## 2H-CuYO2 in P63/mmc
PET-OMat-S (machine-learned potential) results
mean atomic volume: 15.6 A^3/atom

## Cs₂S₂O₆ in P6₃mc, #186
DFT-r2SCAN results
formation energy per atom: -1.78 eV per atom

## Li₆LuSb₃ in R3̄m, #166, gap: HSE06, wavelength: 589, thickness: 500
r2SCAN+rVV10 with independent particles and HSE06's gap, where absorption reaches 1 per μm results
remark: by direct transitions alone, 0.99 eV above the indirect gap
photon energy at which the absorption coefficient reaches 1 μm⁻¹: 1.49 eV

## rock-salt CdS in Fm-3m
DFT-PBEsol results
D_calc: 6.105 g/cm3
mean distance to the closest neighbouring atom: 2.698 Å
unit-cell edge length a: 5.397 Å
shortest distance between cadmium and a neighbouring atom: 2.698 Å
experiment: a = 5.464 Å (powder); CdS (wurtzite, zincblende): density 4.82 g/cm³ (300 K)

## Li₂PbSn in I4/mmm, #139
DFT-r2SCAN results
intrinsic resistivity at 300 K: 9.9 μΩ-cm

## NdMnO3 in Pnma, double counting: following, kelvin: 600
PBEsol+DMFT at 600 K, paramagnetic results
remark: 4f levels left out; 4f moments left out
paramagnetic DMFT band gap: 0.0 eV
maximum persistent local moment μ_loc (one Cartesian component, paramagnetic DMFT): 3.9 Bohr magnetons
highest DMFT-calculated instantaneous local moment along the quantization axis: 3.99 Bohr magnetons

## TlF in P4/nmm
r2SCAN, of the electrons alone, at long wavelengths results
Δn: 0.037
refractive index: 2.113
experiment: TlF (Pbcm): refractive index 2.055 (at 589 nm)

## Li₈Pd₅H₆ in I4/mmm, #139
DFT-r2SCAN results
net magnetization: 0.00 μB per atom

## Sn₂GeSi in P4̄m2, #115, (001)-plane biaxial strain: +1.2%
DFT-PBEsol results
G_VRH: 34.08 GPa
E_Hill: 84.34 GPa
elastic modulus C11: 104.2 GPa
elastic modulus C12: 18.83 GPa
elastic modulus C13: 38.00 GPa
elastic modulus C33: 83.68 GPa

## inverse spinel NiFe₂O₄ in Imma, #74
DFT-r2SCAN results
calculated direct gap Eg^dir: 0.93 eV

## Lu₃In₃SnTe₇ in R3, #146
r2SCAN+rVV10 results
lowest optical phonon frequency at Γ: 42 cm^-1
highest Γ-point phonon frequency including LO–TO splitting: 148 cm^-1

## HfNiGe in F4̄3m, #216, (001)-plane biaxial strain: -1.2%
WC results
mean atomic volume: 16.1 A^3/atom

## CsRbCl₂ in Pmma, #51
r2SCAN+rVV10 results
D_calc: 3.77 g/cm3
E_compound − E_competing phases: 7 meV/atom
E_coh: 3.36 eV per atom

## Na₃Al(PO₄)₂ in P4̄c2, #116
r2SCAN+rVV10 results
D_calc: 2.45 g/cm3
E_compound − E_competing phases: 63 meV/atom
E_coh: 5.25 eV per atom

## PtCu₃ in Pm3̄m, #221, (111)-plane biaxial strain: +1.5%
DFT-r2SCAN results
in-plane ρ0 × λ (⊥ c): 9.843 10⁻¹⁶ Ω m²
ρ0λ along c: 7.741 10⁻¹⁶ Ω m²
energy difference ΔE with respect to the unstrained lattice: 5.112 meV/atom
mean biaxial stress (tension positive): 4.290 GPa

## AlSb in F4̄3m, #216, uniaxial strain ε = +3% along [110]
DFT-PBEsol results
mean atomic volume: 29.5 A^3/atom
experiment: unstrained AlSb (F-43m): volume 28.86 Å³/atom (diffraction)

## KSbSe₂ in C2/c, #15
DFT-r2SCAN results
calculated VBM–CBM gap: 1.50 eV

## Pb₄SSe₂Te in Pmmm, #47
DFT-PBEsol results
calculated gap between the highest occupied and lowest unoccupied levels: 0.040 eV

## BaNi₂Ge₂O₈ in P1̄, #2, double counting: following, kelvin: 600
PBEsol+DMFT at 600 K results
proportion of states on the magnetic ions at the poorer edge of the DMFT band gap, defined as 0 if the gap is absent or set by a broad band: 47 %

## W₄Mo₃N₇ in P6̄m2, #187, ordered P6̄m2 structure with 21% unlike-atom pairs
PET-OMat-S (machine-learned potential) results
formation energy per atom: -0.30 eV per atom

## Ni21Sn2B6 in Fm-3m
DFT-r2SCAN results
D_calc: 8.84 g/cm3
E_compound − E_competing phases: -24 meV/atom
E_coh: 5.14 eV per atom
DOS(EF): 0.55 per eV per atom

## Li₃ClF₆ in Cm, #8
HSE06, of the electrons alone, at long wavelengths results
Δn: 0.196
refractive index: 1.462

## KNa₂Sb in Fm3̄m, #225
DFT-PBEsol results
mean atomic volume: 28.4 A^3/atom

## (001) InCl surface in Cmcm, #63, 20.3 Å thick film
DFT-PBEsol results
remark: doubtful: it includes the strain energy of another functional's geometry
E_surf: 0.16 J/m^2

## ThCd₂ in P6/mmm, #191
r2SCAN+SOC results
DOS within ~0.2 eV of EF: 0.763 states/eV per atom
Fermi velocity averaged over the Fermi surface: 4.730 10⁵ m/s

## Si₇P₃H₁₃ in P1, #1
DFT-r2SCAN results
D_calc: 1.12 g/cm3
E_compound − E_competing phases: 27 meV/atom
E_coh: 3.20 eV per atom

## fcc Ag, (001)-plane biaxial strain: +0.75%
DFT-PBEsol results
in-plane ρ0 × λ (⊥ c): 8.363 10⁻¹⁶ Ω m²
ρ0λ along c: 8.380 10⁻¹⁶ Ω m²
energy difference ΔE with respect to the unstrained lattice: 0.019 meV/atom
mean biaxial stress (tension positive): 0.476 GPa

## Ti₆N₇ in Cmmm, #65
DFT-r2SCAN results
D_calc: 4.30 g/cm3
E_coh: 6.40 eV per atom
DOS(EF): 0.271 per eV per atom

## Al(OH)2F in P21/c
r2SCAN+rVV10 results
D_calc: 2.89 g/cm3
E_compound − E_competing phases: -17 meV/atom
E_coh: 4.88 eV per atom
experiment: density 2.82 g/cm³ (zharchikhite, single crystal, X-ray density)

## Li₈MgGe in P4/n, #85
DFT-PBE results
net magnetization: 0.00 μB per atom

## KH₂PO₄ in Fdd2, #43
DFT-r2SCAN results
D_calc: 2.33 g/cm3
E_compound − E_competing phases: -23 meV/atom
E_coh: 4.50 eV per atom
experiment: KH2PO4 (tetragonal, I-42d): density 2.338 g/cm³ (single crystal)

## CaF₂ in Fm3̄m, #225
PET-OMAD-S (machine-learned potential) results
mean atomic volume: 13.3 A^3/atom
experiment: volume 13.59 Å³/atom (diffraction)